optB86b-vdW run on HfBrCl₄ (P1̄) finished: calculated energy band gap = 2.01 eV
r2SCAN meta-GGA run on Gd3Sc2Sn3 (P63/mcm) finished: calculated energy band gap = 0.00 eV
HSE06 hybrid DFT run on CsAu(IO₃)₄ (P1) finished: calculated energy band gap = 3.53 eV [expt.: CsAu(IO3)4 (C2): band gap = 2.6 eV]
HSE06 hybrid DFT run on BiBO₃ (bismuth orthoborate) (R3) finished: calculated energy band gap = 4.17 eV
HSE06 hybrid DFT run on CrWSi₄N₈ (P6̄m2) finished: calculated energy band gap = 0.05 eV
HSE06 hybrid DFT run on CsKO₂ (Pmn2₁) finished: calculated energy band gap = 3.18 eV
r2SCAN+rVV10 run on K₂NbVCl₆ (P3̄m1) finished: calculated energy band gap = 1.69 eV
DFT (PBEsol) run on 2H delafossite silver aluminate, at p = 4 GPa finished: calculated energy band gap = 1.64 eV [expt.: AgAlO2 (Pna21) at ambient pressure: band gap = 2.83 eV]
r2SCAN meta-GGA run on Pt₃CuGa₈ (Pm3̄m) finished: calculated energy band gap = 0.00 eV
DFT (PBEsol) run on cubic lithium antimonide, under uniaxial strain of +0.8% in the [110] direction finished: calculated energy band gap = 0.66 eV [expt.: unstrained Li3Sb (β, Fm-3m): band gap = 1.25 eV]
DFT (PBEsol) run on Ge₂PbC₃, sheet, +4.8% in-plane biaxial strain finished: calculated energy band gap = 0.00 eV
GW (G0W0 from r2SCAN) run on CaCl₂ (calcium chloride) (Pbcn) finished: calculated energy band gap = 8.97 eV [expt.: CaCl2 (Pnnm): band gap = 10.5 eV (single crystal, XPS and quantum yield)]
r2SCAN meta-GGA run on LiLuTl (P63/mmc) finished: calculated energy band gap = 0.00 eV
optB86b-vdW run on RuIrPtCu (P3m1) finished: calculated energy band gap = 0.00 eV
r2SCAN meta-GGA run on AgGaBr₄ (C222₁) finished: calculated energy band gap = 3.09 eV
r2SCAN meta-GGA run on Co₂PdPt (P4/mmm) finished: calculated energy band gap = 0.00 eV
HSEsol run on CaMg2As2 (P-3m1) finished: calculated energy band gap = 1.82 eV
DFT (PBEsol) run on PbCl2-type zirconium diantimonide finished: calculated energy band gap = 0.00 eV
HSE06@PBE run on α-quartz silica (P3₁21), +1% biaxial strain parallel to (0001) finished: calculated energy band gap = 7.62 eV [expt.: unstrained SiO2 (α-quartz, P3121): band gap = 8.9 eV]
r2SCAN meta-GGA run on BaMnO₃ (barium manganite) (R3̄m) finished: calculated energy band gap = 1.80 eV
HSE06 hybrid DFT run on ThHfO₄ (C2/c) finished: calculated energy band gap = 6.45 eV
HSE06 hybrid DFT run on CsTaS₃ (Cmc2₁) finished: calculated energy band gap = 1.26 eV
HSE06@PBE run on rock salt strontium telluride, +3.6% biaxial strain parallel to (111) finished: calculated energy band gap = 2.26 eV [expt.: unstrained SrTe (Fm-3m): smallest direct gap = 3.6 eV (optical spectroscopy)]
r2SCAN meta-GGA run on Ga₆NSb₅ (Cm) finished: calculated energy band gap = 0.00 eV